| formula | symmetry | case | method | remark | highest zone-center phonon frequency [cm-1] | expt. |
|---|---|---|---|---|---|---|
| AlTi4N3 | P63/mmc | - | optB88-vdW | without LO-TO splitting | 602 | highest zone-centre phonon = 592 cm⁻¹ (300 K, Raman scattering) |
| CsAgPo | P4/nmm | +2% biaxial strain in the (001) plane | PBEsol+D3(BJ)-ATM+SOC | without LO-TO splitting | 100 | - |
| C5H12N2S | P21/c | at 1 GPa | HSE06+D3(BJ) | without LO-TO splitting | 3406 | - |
| C2H6ClCuSe | P21/c | - | r²SCAN+rVV10 | without LO-TO splitting | 3173 | - |
| half-Heusler LuNiSb | F-43m | at 4 GPa | DFT-PBEsol | without LO-TO splitting | 210 | - |
| NiAs-type CrSb | - | - | DFT (r2SCAN) | without LO-TO splitting | 243 | - |
| NiAs-type ScTe | P63/mmc | +2% biaxial strain in the (11-20) plane | hybrid DFT (HSE06) | without LO-TO splitting | 209 | - |
| BiC2Sc4Zn | P-6m2 | - | MACE-MPA-0 (machine-learned potential) | without LO-TO splitting | 420 | - |